Calculated properties

a Pourbaix diagram (r2SCAN, with tabulated energies of ions and oxides) predicts that K2Pd3Se4 [Fmmm, No. 69] has a largest share of its atoms other than O and H that dissolve or leave as gas at pH 7 from −0.7 to 0.7 V of 67 %, a volume of the solids with oxygen that it turns into where it is least stable at pH 7 from −0.7 to 0.7 V, over its own of 0.0 and a largest driving force to decompose in water at pH 7 from −0.7 to 0.7 V of 0.51 eV per atom.